Simulation summary

Calculations on elpasolite YNaCs2Br6 with DFT-LDA yield an average electron effective mass of 1.28 m_e.

Calculations on Ag2KSbTe4 [I-42m] with RPBE yield an average electron effective mass of 0.51 m_e.

Calculations on TiCu2Li2S4 [Cm] ((2+2) SL) with DFT (r2SCAN) yield an average electron effective mass of 1.46 m_e.

Calculations on B3 ZnO (under uniaxial strain of +1.2% in the [110] direction) with DFT (r2SCAN) yield an average electron effective mass of 0.18 m_e. In experiments on unstrained ZnO (P63mc), the electron mass is 0.3 m_e.

Calculations on w-BN [P63mc] (+2.25% shear strain between [11-20] and [0001]) with non-SCC DFTB (tight binding) yield an average electron effective mass of 0.71 m_e.

Calculations on Rb2NaRhF6 [Fm-3m] (on the lattice of K2NaRhF6) with LDA (VWN) yield an average electron effective mass of 1.81 m_e.

With DFT-LDA, we obtain for BeCdSSe [P3m1] (-1.5% biaxial strain in the (0001) plane) an average electron effective mass of 0.13 m_e.

Calculations on ordered Sn0.5Si0.5O2 [I4_1/amd] with DFT (r2SCAN) yield an average electron effective mass of 0.31 m_e.